Simulation summary

CsCd2 (space group P-1), temperature: 100 by PET-OMat, anharmonic (SCPH), on a structure that the potential relaxed and DFT didn't -> lowest static frequency in the superlattice at 100 K by SCPH in a learned potential 1 cm⁻¹, static frequency of the softest mode that doubles the cell at 100 K by SCPH in a learned potential 1 cm⁻¹, static frequency of the lowest optical mode at Γ at 100 K by SCPH in a learned potential 4 cm⁻¹, anharmonicity σ, with zero-point motion, at 100 K by SCPH in a learned potential 0.98, vibrational free energy at 100 K by SCPH in a learned potential -5.5 meV per atom, vibrational entropy at 100 K by SCPH in a learned potential 102.9 J/(mol K)
Sm2ZnGe2 (space group P4/mbm), element: Zn by PBEsol, harmonic -> ratio of the lowest phonon gap's upper edge to its lower (1 if there is no gap) by PBEsol 1.08, zero-point energy by PBEsol 23.5 meV per atom, vibrational entropy at 298 K by PBEsol 198.5 J/(mol K), mean frequency of Zn's vibrations by PBEsol 91 cm⁻¹, mean force constant of Zn by PBEsol 35 N/m, root-mean-square displacement of Zn along one axis at 0 K by PBEsol 0.0565 Å
Tl2Bi2Te3Se (space group Cm) by DFT-PBEsol -> mean linear thermal expansion coefficient at 300 K 19.94 10⁻⁶/K, mean Grüneisen parameter at 300 K 1.695, heat capacity at constant pressure at 300 K 203.12 J/(mol K), entropy at 298.15 K 430.72 J/(mol K)
LiYSe2 (space group R-3m) by PET-OMAD-S (machine-learned potential) -> lowest optical phonon at the zone centre (negative if imaginary) 127.7 cm⁻¹, mean linear thermal expansion coefficient at 300 K 30.21 10⁻⁶/K, thermal expansion coefficient across the c axis at 300 K 26.98 10⁻⁶/K, thermal expansion coefficient along the c axis at 300 K 36.67 10⁻⁶/K, mean Grüneisen parameter at 300 K 2.173, heat capacity at constant pressure at 300 K 100.72 J/(mol K)
Pd3Pb (space group Pm-3m) by PET-OMAD-S (machine-learned potential) -> lowest optical phonon at the zone centre (negative if imaginary) 91.77 cm⁻¹, mean linear thermal expansion coefficient at 300 K 15.77 10⁻⁶/K, mean Grüneisen parameter at 300 K 2.759, heat capacity at constant pressure at 300 K 100.84 J/(mol K), entropy at 298.15 K 165.68 J/(mol K)
RbCdP (space group P6_3/mmc) by a learned potential, harmonic, on a structure that the potential relaxed and DFT didn't -> ratio of the lowest phonon gap's upper edge to its lower (1 if there is no gap) by a learned potential 1.91, zero-point energy by a learned potential 24.9 meV per atom, vibrational entropy at 298 K by a learned potential 125.7 J/(mol K)
BaCa (space group Pm-3m) by PBEsol, quasi-harmonic to first order, at constant pressure, with the electrons' part, if any -> heat capacity at constant pressure at 300 K by PBEsol 52.4 J/(mol K)
Ho3ScAs4 (space group Pm-3m), element: Sc by PBEsol, harmonic -> ratio of the lowest phonon gap's upper edge to its lower (1 if there is no gap) by PBEsol 1, zero-point energy by PBEsol 27.2 meV per atom, vibrational entropy at 298 K by PBEsol 287.2 J/(mol K), mean frequency of Sc's vibrations by PBEsol 171 cm⁻¹, mean force constant of Sc by PBEsol 81 N/m, root-mean-square displacement of Sc along one axis at 0 K by PBEsol 0.0487 Å
wurtzite ZnSe (space group P63mc) by DFT-PBEsol -> entropy at 298.15 K 72.76 J/(mol K) [measured: ZnSe (α, F-43m): standard entropy = 68.1 J/(mol K) (298.15 K, Knudsen effusion)]
Ti3B4Sb (space group P-6m2), element: Sb by PBEsol, harmonic, at constant volume -> harmonic heat capacity at 298 K by PBEsol 136.8 J/(mol K)
Na2PtAs2 (space group Cmcm), temperature: 600 by PET-OMat, anharmonic (SCPH), on a structure that the potential relaxed and DFT didn't -> vibrational entropy at 600 K by SCPH in a learned potential 294.5 J/(mol K), temperature from which it is stable by SCPH in a learned potential 0.0 K
T′-phase Sm2CuO4 by PBEsol, harmonic -> vibrational entropy at 298 K by PBEsol 165.9 J/(mol K), lowest phonon among the waves that double the cell (negative if imaginary) by PBEsol 31 cm⁻¹, highest phonon at Γ without the LO shift by PBEsol 532 cm⁻¹, mean phonon frequency by PBEsol 288 cm⁻¹, zero-point energy by PBEsol 53.5 meV per atom, ratio of the lowest phonon gap's upper edge to its lower (1 if there is no gap) by PBEsol 1 [measured: highest zone-centre phonon = 534 cm⁻¹ (single crystal, 300 K, infrared reflectance)]
cubic BAs (space group F-43m) by DFT (LDA) -> mean linear thermal expansion coefficient at 300 K 3.842 10⁻⁶/K, mean Grüneisen parameter at 300 K 0.805, heat capacity at constant pressure at 300 K 34.04 J/(mol K), entropy at 298.15 K 31.00 J/(mol K) [measured: linear thermal expansion coefficient = 4.2 10⁻⁶/K (298 K, X-ray diffraction), Grüneisen parameter = 0.84 (300 K, from measured expansion), heat capacity = 31.4 J/(mol K) (zincblende, 300 K), standard entropy = 31.5 J/(mol K) (298 K)]
Nb3W (space group Fm-3m) by DFT-PBEsol -> mean linear thermal expansion coefficient at 300 K 6.289 10⁻⁶/K, mean Grüneisen parameter at 300 K 1.702, heat capacity at constant pressure at 300 K 98.04 J/(mol K), entropy at 298.15 K 132.36 J/(mol K)
cubic Mg2Ge by PET-OMAD-S (machine-learned potential) -> mean linear thermal expansion coefficient at 300 K 20.50 10⁻⁶/K, mean Grüneisen parameter at 300 K 1.669, heat capacity at constant pressure at 300 K 71.79 J/(mol K), entropy at 298.15 K 91.77 J/(mol K) [measured: linear thermal expansion coefficient = 15 10⁻⁶/K (300 K, quoted from Chung et al.), Grüneisen parameter = 1.46 (polycrystal, 295 K, macroscopic value from thermal expansion and calorimetry), heat capacity = 16.62 cal/(mol K) (298 K), standard entropy = 86.7 J/(mol K) (298 K)]
Ta3Sb2 (space group R-3m) by PET-OMAD, quasi-harmonic to first order, at constant pressure (on a structure that the potential relaxed and DFT didn't) -> heat capacity at constant pressure at 300 K by a learned potential 122.0 J/(mol K)